Within rev-vdW-DF2, chalcopyrite copper gallium selenide (space group I-42d, no. 122) is found to have an isotropic shear modulus of 27.8 GPa, an isotropic Young's modulus of 72.7 GPa, a polycrystalline Poisson's ratio ν of 0.308, an elastic stiffness constant C<sub>11</sub> of 86.4 GPa, an elastic stiffness constant C<sub>12</sub> of 52.0 GPa and an elastic stiffness constant C<sub>13</sub> of 51.8 GPa. Within revTPSS, B1 calcium selenide is found to have an isotropic shear modulus of 34.5 GPa, an isotropic Young's modulus of 84.0 GPa, a polycrystalline Poisson's ratio ν of 0.218, an elastic stiffness constant C<sub>11</sub> of 114 GPa, an elastic stiffness constant C<sub>12</sub> of 17.6 GPa and an elastic stiffness constant C<sub>13</sub> of 17.6 GPa. Within revPBE+D3, barium hexaboride (space group Pm-3m, no. 221) is found to have an isotropic shear modulus of 139 GPa, an isotropic Young's modulus of 319 GPa, a polycrystalline Poisson's ratio ν of 0.148, an elastic stiffness constant C<sub>11</sub> of 405 GPa, an elastic stiffness constant C<sub>12</sub> of 24.0 GPa and an elastic stiffness constant C<sub>13</sub> of 24.0 GPa. In experiments on it, the Young's modulus is 385 GPa (CaB6 type). Within revPBE+D3, PbCrO4 (space group P21/c) (remark: D3 may have made this false) is found to have an isotropic shear modulus of 16.5 GPa, an isotropic Young's modulus of 42.3 GPa, a polycrystalline Poisson's ratio ν of 0.278, an elastic stiffness constant C<sub>11</sub> of 68.8 GPa, an elastic stiffness constant C<sub>12</sub> of 5.4 GPa and an elastic stiffness constant C<sub>13</sub> of 23.5 GPa. cattierite (cobalt disulfide) was studied in r2SCAN, where its isotropic shear modulus equals 65.1 GPa, its isotropic Young's modulus equals 164 GPa, its polycrystalline Poisson's ratio ν equals 0.263, its elastic stiffness constant C<sub>11</sub> equals 182 GPa, its elastic stiffness constant C<sub>12</sub> equals 82.4 GPa and its elastic stiffness constant C<sub>13</sub> equals 82.4 GPa. Within RPBE, hcp magnesium metal (space group P6<sub>3</sub>/mmc, no. 194) is found to have an isotropic shear modulus of 17.7 GPa, an isotropic Young's modulus of 45.4 GPa, a polycrystalline Poisson's ratio ν of 0.280, an elastic stiffness constant C<sub>11</sub> of 58.8 GPa, an elastic stiffness constant C<sub>12</sub> of 25.2 GPa and an elastic stiffness constant C<sub>13</sub> of 20.1 GPa. When it is measured, the shear modulus is 17.3 GPa (A3, 298 K), the Young's modulus is 43.6 GPa, the Poisson's ratio is 0.291 (293 K, isotropic aggregate), the C11 is 59.7 GPa (hexagonal, single crystal, 293 K, ultrasonic), the C12 is 26.1 GPa (hcp) and the C13 is 21 GPa (hexagonal, single crystal, 298 K, adiabatic). Within r2SCAN, Yb2Ti2O7 (space group Fd-3m) is found to have an isotropic shear modulus of 110 GPa, an isotropic Young's modulus of 280 GPa, a polycrystalline Poisson's ratio ν of 0.270, an elastic stiffness constant C<sub>11</sub> of 366 GPa, an elastic stiffness constant C<sub>12</sub> of 122 GPa and an elastic stiffness constant C<sub>13</sub> of 122 GPa. Within r²SCAN+rVV10, tetragonal tungsten disilicide (space group I4/mmm, no. 139) is found to have an isotropic shear modulus of 211 GPa, an isotropic Young's modulus of 489 GPa, a polycrystalline Poisson's ratio ν of 0.158, an elastic stiffness constant C<sub>11</sub> of 457 GPa, an elastic stiffness constant C<sub>12</sub> of 123 GPa and an elastic stiffness constant C<sub>13</sub> of 100 GPa. In the lab, it shows a shear modulus of 204 GPa, a Young's modulus of 468 GPa, a Poisson's ratio of 0.15 (single crystal, ultrasonic pulse echo at room temperature), a C11 of 442.8 GPa, a C12 of 121.7 GPa and a C13 of 81 GPa.